formula  space group  system  functional  volume [Å³ per atom]  observed
tantalum(III) nitride  No. 194  -  DFT (PBEsol)  10.4  volume = 9.89 Å³/atom (diffraction)
tetragonal Ruddlesden-Popper Sr3Hf2O7  -  -  PBE0  14.7  -
half-Heusler hafnium nickel stannide  No. 216  (001) in-plane biaxial strain of +3.6%  PET-OMAD-S (machine-learned potential)  19.4  unstrained HfNiSn (F-43m): volume = 18.77 Å³/atom (diffraction)
α-trimagnesium dibismuthide  No. 164  -  r2SCAN+rVV10  27.6  -
sodium tin phosphide NaSnP  No. 186  -  r2SCAN meta-GGA  26.3  -
Al2Ti3S6Cl6  No. 162  -  r2SCAN+D4  21.1  -
tantalum vanadium niobium carbide Ta2VNbC2  No. 156  -  revPBE  13.5  -
L12 ScAl3  Pm-3m  -  DFT-LDA  16.4  -
CaNiBeN  P4/nmm  -  DFT (PBE)  13.1  -
SrAl2Si2  P-3m1  -  PET-MAD-S 1.6 (machine-learned potential)  22.7  -
Mn3Cl5F  P-1  -  r2SCAN+U+rVV10  20.4  -
neptunium copper germanide NpCu2Ge2  No. 139  -  r2SCAN meta-GGA  17.2  -
Pb3FeAs8O24  No. 12  -  r2SCAN+U+rVV10  11.9  -
ZrNb6 intermetallic  No. 139  -  r2SCAN meta-GGA  18.7  -
magnesium chromium fluoride MgCrF4  No. 9  -  r2SCAN+U  11.8  -
Cs2SnBr2Cl4  No. 139  -  PET-OMat-S (machine-learned potential)  36.4  -